Simulation summary

[r2SCAN with HSE06 band edges] monoclinic copper gallium aluminum selenide (Cu3GaAl2Se6) (space group C2), Si at the Al position (Si_Al), position 2a, x/a = 0, y/b = 0.5, z/c = 0 (remark: further charges may be stable): ZPL (h⁺ capture at q = -1) = 1.66 eV, relaxation energy for hole capture in charge state -1 = 0.61 eV, emission peak energy for radiative hole capture in charge state -1 = 1.05 eV, full width at half maximum of the emission band at room temperature for hole capture at charge -1 = 0.42 eV
[r2SCAN shifted to the HSE06 gap] monoclinic LuTlP2S6 (space group P2_1): photon energy hν at the 1 per micron onset of direct absorption = 3.38 eV, calculated offset of the absorption onset above the band gap = 0.29 eV, photon energy hν at the 10 per micron onset of direct absorption = 3.89 eV, direct absorption coefficient at 589 nm = 0.00 per μm, ideal solar conversion efficiency of a 0.5 micron thick PV cell without phonon-assisted absorption = 1.7 %
[DD-RSH-CAM] monoclinic Ba6Te3SeS2 (space group C2/m), F at the Se position (F_Se): (+1/0) CTL above the VBM = 2.84 eV, (+1/0) CTL below the CBM = 0.04 eV
[r2SCAN] hexagonal Sc3PdAl3Sn2 intermetallic (space group P-62m): minimum palladium–aluminum bond distance d_min = 2.62 Å, minimum aluminum–tin bond distance d_min = 2.77 Å, minimum scandium–palladium bond distance d_min = 2.80 Å
[r2SCAN] body-centered cubic niobium metal, neutral vacancy (V_Nb), under niobium-rich conditions: formation energy before geometry optimization = 3.27 eV, change in net magnetic moment = 0.0 μ_B
[HSE06] tetragonal cesium potassium osmium oxide (CsK2OsO4) (space group I-4m2): max abs(m) in Os atomic spheres = 0.34 μ_B, max abs(m) in O atomic spheres = 0.22 μ_B
[PBEsol] La3YBi4 (space group Cmmm): DOS within ~0.2 eV of EF = 0.151 states/eV per atom, GH = 28.75 GPa, VRH Young's modulus = 73.28 GPa, ν (Hill average) = 0.274, longitudinal sound speed in the polycrystalline material = 3.361 km s⁻¹, shear sound speed (polycrystalline) = 1.874 km s⁻¹
[r2SCAN+rVV10 with HSE06 band edges] tetragonal magnesium cadmium zinc selenide (Mg2CdZnSe4) (space group I-42m), Zn vacancy (V_Zn) (remark: further charges may be stable): emission linewidth at room temperature for electron capture by the -1 charge state = 0.38 eV
[r2SCAN with spin–orbit coupling] orthorhombic calcium copper sulfide (CaCu4S3) (space group Cmcm): spin splitting of the valence band = 0.00 meV, valence-band spin-splitting constant = 0.00 eV Å, conduction-band spin splitting = 0.00 meV, coefficient α of the linear-in-k spin splitting in the conduction band = 0.00 eV Å
[r2SCAN+U] orthorhombic titanium tungsten oxide (TiWO4) (space group Cmmm): energy above the convex hull = 19 meV per atom, crystal density = 7.41 g/cm^3
[r2SCAN] Sr2CaWO6 (space group Pmmn): mean atomic volume = 14.2 Å^3/atom [experiment: Sr2CaWO6 (P21/c): volume 13.84 Å³/atom (293 K, diffraction)]
[r2SCAN with HSE06 band edges] marcasite-type RuSb2 (space group Pnnm), Sn on Sb's site, in the growth that favours it most (remark: further charges may be stable): formation energy ΔEf with the Fermi level at the center of the bandgap = 0.51 eV
[r2SCAN] BaSrY2F10 (space group C2/m) (remark: doubtful): hole eff. mass (directional harmonic avg.) = 2.643 mₑ
[r2SCAN] tetragonal TaCuAu2 intermetallic (space group P4mm): ΔEf = -0.01 eV atom⁻¹
[r2SCAN+D4] Ba6BiB3S12 (space group P21/c): ΔEf = -1.66 eV atom⁻¹
[r2SCAN] ZrWGe (space group Pnma): average interband contribution to Im(ε) in the 800–2500 nm range = 36